DFT results

Within r2SCAN, Nb14SnSb in Cmmm, No. 65 is found to have a total DOS at the Fermi energy calculated with SOC of 0.86 per eV per atom.
Within HSE06, an O-on-N substitution in magnesium cyanamide in R-3m, No. 166 (remark: further charges may be stable) is found to have an ε(+/−) − E_v of 3.11 eV, an E_c − ε(+/−) of 1.97 eV, an ε(−/2−) − E_v of 4.57 eV, an E_c − ε(−/2−) of 0.51 eV, an ε(2−/3−) − E_v of 5.01 eV and an E_c − ε(2−/3−) of 0.07 eV.
silver antimony sulfide in Fd-3m, No. 227 was studied in r2SCAN, where its cell volume per atom equals 21 Å³ per atom. When AgSbS2 (C2/c) is measured, the volume is 23.17 Å³/atom (diffraction).
Within r2SCANh, Ta2V4O9 in P-3c1, No. 165 is found to have a cell volume per atom of 11 Å³ per atom.
Within r2SCAN, Hf2TiNi2Pd2As4 in Pm, No. 6 is found to have an average phonon wavenumber of 167 cm^-1, a Debye temperature from the mean phonon frequency of 321 K, a largest phonon band gap of 27 cm^-1, a zero-point energy (ZPE) of 31.1 meV atom⁻¹ and a c_V(298 K) of 0.250 J g⁻¹ K⁻¹.
Ca3Cu2Zn4 in C2/m, No. 12 was studied in r2SCAN, where its E_form equals -0.2 eV per atom.
Free carriers (electrons) in SmTiO3Cl in C2/m, No. 12 was studied in HSE06 (remark: The electrons are so heavy that they may hop rather than move in bands, which the calculation assumes), where its 300 K Seebeck coefficient when doped to 1e+18 carriers per cubic centimeter equals -731 μV K⁻¹, its 300 K Seebeck coefficient when doped to 1e+19 carriers per cubic centimeter equals -533 μV K⁻¹, its 300 K Seebeck coefficient when doped to 1e+20 carriers per cubic centimeter equals -335 μV K⁻¹ and its 300 K Seebeck coefficient when doped to 1e+21 carriers per cubic centimeter equals -140 μV K⁻¹.
BaSnZnSb2 in Cmc21, No. 36 was studied in PBEsol, where its DOS within ~0.2 eV of E_F equals 0.151 states/eV per atom.